First-principles data

| crystal | symmetry | functional | result | expt. |
|---|---|---|---|---|
| SnHgSr | P6_3mc, no. 186 | r2SCAN+rVV10 | density 7.88 g/cm³; energy above competing phases -40 meV/atom; cohesive energy 2.70 eV/atom; states at Fermi level 0.08 per eV per atom | - |
| magnesium pyrovanadate | C2/c, no. 15 | DFT-r2SCAN | electron effective mass 5.00 m_e | - |
| SnCd4Se5 | R-3m, no. 166 | MACE-MPA-0 (machine-learned potential) | volume 24.4 Å³/atom | - |
| GeTe(11-20) (R3m) with an As2Se3(010) (P2_1/c) overlayer | - | r2SCAN+rVV10 with HSE06 band edges | valence offset (film less substrate) -1.12 eV; conduction offset (film less substrate) 0.14 eV | - |
| V2CaK3O8 | C2/m, no. 12 | DFT-r2SCAN | electron mass (at 16° from [101]) 17 m_e; electron mass (along b) 27 m_e | - |
| Sr2CaPN | P4/mmm | r2SCAN shifted to the HSE06 gap | calculated onset above band gap 0.08 eV; onset of direct absorption at 10 per μm 2.42 eV; direct absorption at 589 nm 2.8 per μm; efficiency of an ideal solar cell 0.5 μm thick by direct absorption 27.6 % | - |
| D022 Pd3Ta | - | BLYP | formation energy -0.44 eV/atom | formation enthalpy -144.4 kJ/mol (direct synthesis calorimetry at 1473 K) |
| C6H4N2O5 | P2_12_12_1, no. 19 | r2SCAN+rVV10 shifted to the HSE06 gap | refractive index at 589 nm (along a) 2.28; refractive index at 589 nm (along b) 1.82; refractive index at 589 nm (along c) 1.96 | - |